First-principles data

According to r2SCAN + spin-orbit coupling, AgCrSe2 (R3m) has a magnetic anisotropy constant of -0.092 MJ/m³, a magnetic anisotropy energy of -0.046 meV per magnetic atom and a spin magnetisation of 0.44 T. Measurements on AgCrSe2 (R3m) find a saturation moment per atom of 0.7 μB (hexagonal delafossite-type, polar R3m, single crystal, in a saturating field, pulsed-field magnetization).